V3O7 (P21/m) / r2SCAN+U+rVV10 / K0 44 GPa
Na3Ni3AsO8 (P-1) / r2SCAN+U / valence band effective density of states Nv at 300 K 2e+20 per cm³ / splitting between the top valence band and the next same-spin band 0.00 eV / splitting between the highest spin-up and highest spin-down valence states 0.95 eV
radium hafnium sulfide (Ra4Hf3S10) (I4/mmm) / r2SCAN+rVV10 / average Bader charge of Ra 1.57 e / average Bader charge of Hf 2.25 e / average Bader charge of S -1.30 e
Mg2Pt5Sn intermetallic (Pbam) / r²SCAN / bulk resistivity times mean free path along the axis where the product is largest 45.0 ×10⁻¹⁶ Ω m²
Hf2CrAl intermetallic (P4/mmm) / r²SCAN / L* (CIELAB colour) 78 / CIE 1976 a* coordinate 1 / yellowness (b*) -4 / CIELAB chroma 4
barium bismuth oxide (BaBi2O5) (Cmcm), hole-type charge carriers / r2SCAN + SOC (remark: The undoped crystal's own electrons and holes change the coefficient by 10 μV/K or more up to 10²⁰ per cm³ at 300 K, up to 10²¹ at 600 K and up to 10²¹ at 900 K, and the second set's often at heavier doping and lower temperature too. Those values, of which some even have their sign reversed, hang on the overlap, and on giving electrons and holes the same relaxation time. r2SCAN can close a real gap. HSE06 gives these bands no gap) / thermoelectric power (TEP) at 300 K with doping of 1e+18 per cubic centimetre -8 μV/K / thermoelectric power (TEP) at 300 K with doping of 1e+19 per cubic centimetre 1 μV/K / thermoelectric power (TEP) at 300 K with doping of 1e+20 per cubic centimetre 72 μV/K / thermoelectric power (TEP) at 300 K with doping of 1e+21 per cubic centimetre 74 μV/K
Nb2Ni2Zn intermetallic (P4/mbm) / r²SCAN / average Bader charge of Nb 1.14 e / average Bader charge of Ni -1.04 e / average Bader charge of Zn -0.20 e
BaAuNiGa intermetallic (R3m) / HSE06 / formation energy from the elements -0.35 eV atom⁻¹
TlCdHgNbZr4B8 (P3m1) / r²SCAN / formation energy from the elements -0.76 eV atom⁻¹
Ag3CoAl4 intermetallic (P4/mmm) / LDA (VWN) / net magnetization 0.04 μB/atom
Al5Ga2P4As3 (R3m), +1% biaxial strain in the (10-10) plane / HSE06 / calculated Eg^dir 2.454 eV / E(ε) − E(0) 2.224 meV/atom / average of the two in-plane principal stresses (tension taken as positive) 1.694 GPa
B19 PdTi (Pmma) / r²SCAN / volume per atom 15.5 Å3/atom; vs measured: PdTi (Pm-3m): volume 16.08 Å³/atom (diffraction)
chromium nitride (Cr3N2), (0001)-oriented film, about 7 Å thick, with P for the outermost N / PBEsol+DMFT / highest long-lived on-site d-electron moment in the paramagnetic (PM) phase 0.661 Bohr magnetons / largest equal-time local magnetic moment of any d shell 2.135 Bohr magnetons / mass enhancement factor 1.608
Al4(P2S6)3 (C2) / r2SCAN+rVV10 / b-axis hole effective mass 0.90 m_e / hole eff. mass (2° from a) 1.0 m_e / effective mass of holes at 2° to the ab-plane normal 16 m_e
phosphorene on BiOBr / r2SCAN+rVV10 / Eb 13.61 meV Å⁻² / vdW gap width 3.526 Å / interface dipole barrier 0.069 eV
TeSe (P1) / r²SCAN (remark: signs depend on the cell's orientation) / second-harmonic generation coefficient d11 478 pm/V / second-harmonic generation coefficient d12 -385 pm/V / second-harmonic generation coefficient d14 62.6 pm/V / second-harmonic generation coefficient d22 -58.2 pm/V / second-harmonic generation coefficient d13 23.4 pm/V / second-harmonic generation coefficient d16 -17.2 pm/V
Sr3Pt7Al2 intermetallic (R-3m) / r²SCAN / N(EF) 0.39 per eV per atom
HfSi3C4 (P-43m), Imm2 order with 50% unlike pairs / evGW0@r2SCAN / strong-absorption edge at α = 10 × 10⁴ cm⁻¹ 3.267 eV / reflectivity at 589 nm 27.23 % / 589 nm refractive index 3.182 / extinction coefficient k at 589 nm 0.000 / 193 nm refractive index 2.894 / extinction coefficient k at 193 nm 1.992
Cd2Fr2Te2S (C2/m) / r2SCAN + SOC / valence-band split-off energy 0.58 eV / spin splitting of the valence band 0.00 meV / k-linear spin-splitting coefficient of the valence band 0.00 eV Å / SOC-induced conduction-band spin splitting 0.00 meV / spin-splitting strength α in the conduction band 0.00 eV Å
Heusler SnTiCo2 (Fm-3m), double counting: fixed, bands: pbesol, kelvin: 600 / PBEsol+DMFT at 600 K with a fixed double counting / magnetic-ion character at the poorer band edge in DMFT, set to 0 if gapless or if a wide band determines the gap 0.00 %
ZnCd5S3Te3 (Cm) / Stillinger-Weber (force field) (remark: without LO-TO splitting) / maximum zone-center phonon frequency (no LO-TO splitting) 404 cm^-1
barium titanium sulfide (BaTiS3) (C2/m) / PBEsol / volume per atom 22.0 Å3/atom; vs measured: BaTiS3 (P63/mmc): volume 22.92 Å³/atom (diffraction)
strontium copper oxide (SrCu3O4) (P4/mmm), (001) face, Cu3O4-terminated, with Sr beneath / r²SCAN / vacuum work function 4.88 eV
scandium cobalt arsenide (ScCoAs2) (P4/nmm) / HSE06 / calculated energy band gap 0.00 eV
cadmium zinc selenide (Cd4ZnSe5) (R3m), antisite selenium on the cadmium sublattice, site 3a at 0 0 0.4, in the growth that favours it most / r2SCAN+rVV10 with HSE06 band edges / energy of formation for net charge +2 with the electron chemical potential at the VBM 0.90 eV / energy of formation for net charge +1 with the electron chemical potential at the VBM 1.03 eV / energy of formation for net charge 0 with the electron chemical potential at the VBM 1.48 eV / energy of formation for net charge -1 with the electron chemical potential at the VBM 2.78 eV / energy of formation for net charge -2 with the electron chemical potential at the VBM 4.17 eV
strontium magnesium platinum arsenide (Sr2MgPt4As3) (P-4m2) / r²SCAN / volume-normalized absorption cross section of a small nanosphere in water (400–700 nm) 21 μm²/μm³ / volume-normalized absorption cross section of a small nanosphere in water (700–1350 nm) 8.7 μm²/μm³
GdCuOS (P4/nmm) / r²SCAN / number of electrons in occupied 2p states per O atom 4.8 / centre of gravity of the occupied O 2p states with respect to the top of the valence band -3.76 eV / number of electrons in occupied 3p states per S atom 4.9 / centre of gravity of the occupied S 3p states with respect to the top of the valence band -3.90 eV
thallium indium gallium chloride (TlIn2GaCl6) (R3) / r2SCAN+rVV10 / energy spacing of the two uppermost valence bands 0.92 eV
gallium bismuth oxide (GaBiO4) (Cmmm), +6.75% shear strain between [100] and [001] / r²SCAN (remark: doubtful: differences from other cells or methods may come from unequal k-meshes, smearings or other settings) / minimum optical phonon frequency ω_min at the Γ point (imaginary modes negative) 101.0 cm^-1
GaCrTaO6 (P42nm), (110) surface, ending in 3 O over Ga2Cr2Ta2O6 / r²SCAN / surface formation energy 0.82 J/m2
m-HfO2, pair made of a carbon atom occupying an oxygen lattice site and a sulfur atom occupying an oxygen lattice site / PBE0 (remark: a level of C_O–S_O may be missing) / binding energy Eb (energy released on pairing) for (C_{O}-S_{O})•• from C_{O}•• + S_{O}× 1.88 eV / binding energy Eb (energy released on pairing) for (C_{O}-S_{O})• from C_{O}• + S_{O}× 2.04 eV / binding energy Eb (energy released on pairing) for (C_{O}-S_{O})× from C_{O}× + S_{O}× 2.09 eV / binding energy Eb (energy released on pairing) for (C_{O}-S_{O})′′ from C_{O}′′ + S_{O}× 0.25 eV
RaAs2O6 (P-31m), +2.4% uniaxial strain along [1-100] / HSE06+BSE / EB of the lowest-lying direct exciton 0.718 eV / refractive index at 589 nm including excitonic effects 1.950